| Compound | Space group | Functional | Mean atomic volume at T = 300 K from the PBEsol functional with lattice vibrations [Å³ per atom] | measured |
|---|---|---|---|---|
| Dy2 In1 Tl5 | P4/mmm, #123 | PBEsol, at 300 K with vibrations | 25.59 | - |
| Cd1 La3 O1 | Pm$\bar{3}$m, #221 | PBEsol, at 300 K with vibrations | 25.33 | - |
| Pr3Ta2N6 | I4/mmm | PBEsol, at 300 K with vibrations | 14.78 | - |
| elpasolite K$_2$LiAlF$_6$ | - | PBEsol, at 300 K with vibrations | 12.51 | volume = 12.06 Å³/atom (diffraction) |
| Hf1 S1 Zr2 | P$\bar{6}$m2, #187 | PBEsol, at 300 K with vibrations | 20.34 | - |
| B6 Na1 | Pm$\bar{3}$m, #221 | PBEsol, at 300 K with vibrations | 10.34 | - |
| Sr2TiTaO6 | I4/m | PBEsol, at 300 K with vibrations | 12.52 | - |
| Mo4Ni3Al5B4 | Pmmm | PBEsol, at 300 K with vibrations | 11.51 | - |
| Ni3RuAl4 | Im-3m | PBEsol, at 300 K with vibrations | 12.28 | - |
| MgV2CN2 | P-3m1 | PBEsol, at 300 K with vibrations | 9.05 | - |